We ran r²SCAN on KCr3S3 (space group No. 69) and found that its volume is 21.8 Å³ per atom.
We ran PBEsol on CaPbTi2O6 (space group No. 38) (remark: doubtful: two programs disagree under PBEsol) and found that its mean linear thermal expansion coefficient at 300 K is 1.561 10⁻⁶/K and its mean Grüneisen parameter at 300 K is 0.076.
We ran r²SCAN on Ca7H12Cl2 (space group No. 174) (remark: signs depend on the cell's orientation) and found that its Pockels coefficient (r22) is 0.10 pm/V and its Pockels coefficient (r11) is -0.06 pm/V.
We ran SOGGA on Sn7Ge7Si2 (space group P3m1) (-3% biaxial strain in the (10-10) plane) and found that its energy relative to the unstrained cell is 19.08 meV/atom and its mean in-plane stress, positive in tension is -3.603 GPa.
When PtTeSe on PtSSe is calculated with r²SCAN+rVV10 with HSE06 band edges, the electron barrier from the lower sheet into the upper is -0.546 eV.
When Rh4IrPd (space group No. 123) is calculated with r²SCAN, the shear modulus is 143 GPa, the Young's modulus is 365 GPa, the Poisson ratio is 0.28, the density is 14 g/cm³, the hydrostatic bulk modulus is 276 GPa and the universal anisotropy index is 0.24.
We ran r²SCAN+rVV10 with HSE06 band edges on FeRh(110) on a MgF2(110) substrate (remark: this method failed a lab check: a barrier's change between two metals on one substrate) and found that its electron barrier is 2.78 eV and its hole barrier is 6.86 eV.
When electrons in Mg2NiH4 (space group C2/c) is calculated with r²SCAN+SOC, the highest power factor over relaxation time (300 K) is 12 ×10¹⁰ W/(m K² s), the highest power factor over relaxation time (600 K) is 33 ×10¹⁰ W/(m K² s) and the highest power factor over relaxation time (900 K) is 61 ×10¹⁰ W/(m K² s).
When VCl3 (vanadium trichloride) (space group No. 148) is calculated with r²SCAN+rVV10, the volume is 22.9 Å³ per atom. Experimentally, it has a volume of 22.62 Å³/atom (diffraction).
When Th6CCl15 (space group No. 229) is calculated with r²SCAN+rVV10, the field gradient Vzz (Th) is -9.88 ×10²¹ V/m², the field gradient's asymmetry (Th) is 0.00, the quadrupole coupling size (Th) is 743 MHz, the highest NQR line (Th) is 223 MHz and the field gradient Vzz (C) is 0.00 ×10²¹ V/m².
When In8As2PSb5 (space group Cm) is calculated with PET-MAD-S 1.6+D3(BJ) (machine-learned potential), the longitudinal speed of sound in a polycrystal is 3.735 km/s, the transverse speed of sound in a polycrystal is 1.960 km/s and the elastic Debye temperature is 206.7 K.
We ran r²SCAN+rVV10, with independent particles on Tb5Ni2Sb (space group No. 140) and found that its film's extinction coefficient k at 248 nm is 2.11 and its film's refractive index n at 248 nm is 1.77.
We ran r²SCAN+U+rVV10 on KLiFeCl4 (space group No. 4) and found that its net moment is 0.00 μB per atom.
When K6O2Te (space group No. 162) is calculated with DD-r²SCANH+SOC, the computed smallest direct gap is 3.392 eV.
When K6IBr3Cl2 (space group No. 12) is calculated with r²SCAN+rVV10, the electron mass (at 2° from the normal to the ab plane) is 0.41 m_e and the electron mass (across that direction) is 0.40 m_e.
We ran r²SCAN on V12AlSb3 (space group No. 47) and found that its plasma frequency is 2.32 eV, its rms Fermi velocity is 1.85 ×10⁵ m/s, its resistivity times mean free path is 18.6 ×10⁻¹⁶ Ω m², its lowest plasma frequency is 2.15 eV, its highest plasma frequency is 2.49 eV and its resistivity times mean free path along best axis is 16.9 ×10⁻¹⁶ Ω m².
We ran r²SCAN on CuAuSn (space group P42/mmc) (remark: doubtful: two programs disagree under PBEsol) and found that its lattice constant c is 6.538 Å.
When Ca2LaSb2 (space group No. 164) is calculated with r²SCAN+rVV10, the absorption of a small sphere in water (400 to 700 nm) is 9.6 μm²/μm³ and the absorption of a small sphere in water (700 to 1350 nm) is 6.4 μm²/μm³.
When amorphous Al0.8Y0.2O1.29N0.14 on 4H-SiC is calculated with r²SCAN with hybrid band edges (remark: a learned potential made the glass), the hole barrier is 2.022 eV.
We ran r²SCAN+rVV10 with HSE06 band edges on TaB2(0001) on a Sr3V2O8(01-15) substrate, lattice match 2 (remark: this method failed a lab check: a barrier's change between two metals on one substrate) and found that its electron barrier is 0.944 eV and its hole barrier is 4.29 eV.
We ran r²SCAN on CaMg4Zn (space group No. 51) and found that its resistivity times mean free path along worst axis is 25.1 ×10⁻¹⁶ Ω m².
When RbNaAgP (space group P21/m) is calculated with r²SCAN+rVV10, the electron density of states mass is 0.40 m_e, the effective density of conduction states at 300 K is 6.4e+18 per cm³, the distance to the next conduction band is 0.23 eV, the hole mass is 1.4 m_e, the hole density of states mass is 2.0 m_e and the effective density of valence states at 300 K is 6.9e+19 per cm³.
We ran r²SCAN on LaPuZn2As2O2 (space group No. 99) and found that its energy above hull is 5 meV/atom, its cohesive energy is 4.65 eV/atom, its density is 7.80 g/cm³ and its formation energy with spin-orbit coupling is -1.954 eV/atom.
We ran r²SCAN on ScPuSe2 (space group No. 166) and found that its states at Fermi level with spin-orbit coupling is 0.93 per eV per atom.